Bi₂Cu₄S₅ [R3̄m]; DFT (r2SCAN); volume: 20.0 Å³/atom
Tl2HfS3 [P21/m], neutral S vacancy, S-rich; r2SCAN+rVV10; defect formation enthalpy ΔH_f: 2.94 eV
Ag [Fm-3m]; DFT (r2SCAN); volume: 17.3 Å³/atom [experimental value: volume 16.87 Å³/atom (diffraction)]
TiMoN [I41md], on the lattice of TiMoC; DFT (PBE); D(E) averaged from about 0.2 eV below to about 0.2 eV above E_F: 0.880 states/eV per atom